{"formula": "C8H10ClN3O2", "sg": "P-1", "xc": "r²SCAN+rVV10", "mean Bader effective charge Q_B of C [e]": 0.56, "mean Bader effective charge Q_B of H [e]": 0.29, "mean Bader effective charge Q_B of O [e]": -1.25, "mean Bader effective charge Q_B of N [e]": -1.34, "mean Bader effective charge Q_B of Cl [e]": -0.78}
{"formula": "monoclinic V8GaC4", "sg": "#12", "xc": "r2SCAN", "absorption cross section per unit volume of a small sphere in water from 400 to 700 nm [μm²/μm³]": 12, "absorption cross section per unit volume of a small sphere in water from 700 to 1350 nm [μm²/μm³]": 4.2}
{"formula": "hexagonal NaGeN", "sg": "#186", "xc": "r2SCAN", "B_0 [GPa]": 80}
{"formula": "monoclinic (H3O)2C2O2N8", "sg": "#12", "xc": "r²SCAN+rVV10", "rate of change of the band gap with pressure [meV/GPa]": -52.1, "computed band-gap deformation potential dE_g/d ln V [eV]": 1.25, "computed a_V (lowest direct gap) [eV]": 1.25, "modulus of hydrostatic compression [GPa]": 24.1}
{"formula": "tetragonal Cs2IrCl4Br2", "sg": "#139", "case": "(100) surface plane, film thickness 14.8 Å", "xc": "r2SCAN", "mean nearest-neighbor separation [Å]": 2.653, "slab thickness d between the centres of the outermost atoms [Å]": 14.58, "closest atom–atom distance [Å]": 2.331}
{"formula": "tetragonal LaScAg2", "sg": "#123", "xc": "r2SCAN", "La-site V_zz [×10²¹ V/m²]": -16.1, "asymmetry parameter of the electric field gradient at La": 0.00, "absolute value of the nuclear quadrupole coupling constant of lanthanum [MHz]": 80.1, "highest-frequency La NQR line [MHz]": 17.2, "Sc-site V_zz [×10²¹ V/m²]": 1.79, "asymmetry parameter of the electric field gradient at Sc": 0.00}
{"formula": "orthorhombic Cu2PdGeO5", "sg": "#36", "xc": "r2SCAN", "formation energy per atom [eV/atom]": -1.0}
{"formula": "Rh5Ru", "sg": "P4/mmm", "xc": "r2SCAN", "electron-phonon resistivity at 300 K [micro-ohm cm]": 8}
{"formula": "orthorhombic Y4ZnS2", "sg": "#63", "xc": "r2SCAN", "minimum Y–S interatomic distance [Å]": 2.71, "minimum Y–Zn interatomic distance [Å]": 2.95}
{"formula": "monoclinic RbAu(SeO4)2", "sg": "#12", "case": "hole transport", "xc": "HSE06 with spin–orbit coupling", "remark": "The holes are so heavy that they may hop rather than move in bands, which the calculation assumes", "maximum power factor per unit relaxation time (PF/τ) at room temperature [×10¹⁰ W/(m K² s)]": 13, "maximum power factor per unit relaxation time (PF/τ) at 600 K [×10¹⁰ W/(m K² s)]": 14, "maximum power factor per unit relaxation time (PF/τ) at 900 K [×10¹⁰ W/(m K² s)]": 14}
{"formula": "monoclinic tungsten sulfoselenide", "sg": "#6", "xc": "Boltzmann equation in r²SCAN+rVV10", "off-diagonal fraction κ_OD/κ_L at room temperature (BTE, r2SCAN) [%]": 0.00, "κ_L,max/κ_L,min (r2SCAN+vdW, 300 K)": 58.2, "lowest directional κ_L at room temperature (r2SCAN, phonon BTE) [W/mK]": 1.39, "average frequency-normalised phonon broadening at room temperature from r2SCAN including dispersion interactions [%]": 0.2, "average lattice thermal conductivity at room temperature from the Boltzmann transport equation with r2SCAN [W/mK]": 48.61}
{"formula": "orthorhombic BaGaF5", "sg": "#19", "case": "Ba_{i}", "xc": "r²SCAN with HSE06 band edges", "remark": "further charges may be stable", "(0/2+) thermodynamic transition level above the valence band edge [eV]": 6.67, "(0/2+) thermodynamic transition level below the conduction band edge [eV]": 1.87}
{"formula": "monoclinic MnCrF5", "sg": "#15", "xc": "HSE06", "computed smallest direct gap [eV]": 3.76}
{"formula": "monoclinic K2La4Cu4S9", "sg": "#12", "xc": "HSE06", "computed smallest direct gap [eV]": 1.97, "computed band gap with SOC [eV]": 1.81}
{"formula": "monoclinic ZrCu", "sg": "#11", "xc": "r2SCAN", "absorption cross section per unit volume of a small sphere in water from 400 to 700 nm [μm²/μm³]": 19, "absorption cross section per unit volume of a small sphere in water from 700 to 1350 nm [μm²/μm³]": 4.5}
{"formula": "hexagonal Rb2Se2", "sg": "#189", "case": "Sb_{Se}, 4h site at (1/3, 2/3, 0.2)", "xc": "r²SCAN+rVV10 with HSE06 band edges", "(0/+) thermodynamic transition level above the valence band edge [eV]": 0.68, "(0/+) thermodynamic transition level below the conduction band edge [eV]": 1.19}
{"formula": "tetragonal ordered AgSe0.5S0.5", "sg": "#115", "xc": "r²SCAN+rVV10, from the Fermi surface", "average plasma frequency [eV]": 4.39}
{"formula": "monoclinic AlGa3TiO8", "sg": "#8", "case": "at 15 GPa", "xc": "r²SCAN+D3(BJ)", "atomic volume [Å³/atom]": 10}
{"formula": "rhombohedral magnesium hafnate", "sg": "#155", "xc": "r2SCAN", "conduction-band effective mass [m₀]": 1.17}
{"formula": "Hf2Ru", "sg": "P4/mmm", "case": "(110) surface, 4.5 Å film", "xc": "LDA", "computed band-gap energy [eV]": 0.0}
{"formula": "orthorhombic PrZn2", "sg": "#74", "xc": "r2SCAN", "plasma frequency [eV]": 3.78, "root-mean-square Fermi velocity [×10⁵ m/s]": 3.77, "ρλ [×10⁻¹⁶ Ω m²]": 14.3, "ω_p,min [eV]": 3.62, "maximum plasma frequency [eV]": 3.96, "ρ × λ (best axis) [×10⁻¹⁶ Ω m²]": 13.8}
{"formula": "WRuO4", "sg": "Cmmm", "xc": "LDA", "N(E) within ~0.2 eV of E_F [states/eV per atom]": 0.482}
{"formula": "rhombohedral ordered Mg0.8Hg0.2S", "sg": "#160", "case": "(11-23) surface plane", "xc": "r2SCAN", "surface energy [J/m²]": 0.7}
{"formula": "RbCrGe2Cl8", "sg": "P-3", "xc": "r²SCAN+U+rVV10", "in-plane electron effective mass m*_ab [m₀]": 2.5, "effective mass of electrons along the crystallographic c axis [m₀]": 36}
{"formula": "orthorhombic iron diantimonide", "sg": "#58", "xc": "r2SCAN", "computed band-gap energy [eV]": 0.0, "experimental value": "band gap = 0.03 eV (marcasite, single crystal, electrical resistivity)"}
{"formula": "tetragonal ordered Cd0.5Hg0.5S", "sg": "#122", "xc": "WC", "remark": "doubtful: it includes the strain energy of another functional's geometry", "formation energy per atom [eV/atom]": -0.4}
{"formula": "cubic TbMg3", "sg": "#225", "xc": "r2SCAN", "unscreened Drude plasma energy [eV]": 4.68, "lowest volume plasmon energy E_p [eV]": 11.42, "−Re(ε)/Im(ε) at a wavelength of 633 nm": 0.07, "percentage of solar radiation absorbed by an opaque slab [%]": 39, "T_vis of a 10 nm film [%]": 24, "average interband dielectric loss factor ε″ over the 800–2500 nm band": 27}
{"formula": "gamma''-NbNi3", "sg": "#139", "xc": "HISS", "atomic volume [Å³/atom]": 12, "experimental value": "volume = 12.14 Å³/atom (diffraction)"}
{"formula": "tetragonal Pd5Pt4Ag", "sg": "#123", "xc": "r2SCAN", "plasma frequency [eV]": 5.80, "root-mean-square Fermi velocity [×10⁵ m/s]": 3.85, "ρλ [×10⁻¹⁶ Ω m²]": 7.23, "ω_p,min [eV]": 4.56, "maximum plasma frequency [eV]": 6.32, "ρ × λ (best axis) [×10⁻¹⁶ Ω m²]": 5.81}
{"formula": "monoclinic AgAuI4", "sg": "#12", "xc": "r²SCAN+D3(BJ)", "⟨d⟩ from the I site to its 2 NNs [Å]": 2.768}
{"formula": "tetragonal CePdGa5", "sg": "#123", "xc": "r2SCAN", "mean Bader effective charge Q_B of Ce [e]": 1.24, "mean Bader effective charge Q_B of Pd [e]": -0.96, "mean Bader effective charge Q_B of Ga [e]": -0.06}
{"formula": "orthorhombic MgZn6Al2", "sg": "#71", "xc": "r2SCAN", "Mg-site V_zz [×10²¹ V/m²]": 0.29, "asymmetry parameter of the electric field gradient at Mg": 0.92, "absolute value of the nuclear quadrupole coupling constant of magnesium [MHz]": 1.41, "highest-frequency Mg NQR line [MHz]": 0.378, "Al-site V_zz [×10²¹ V/m²]": 0.97, "asymmetry parameter of the electric field gradient at Al": 0.68}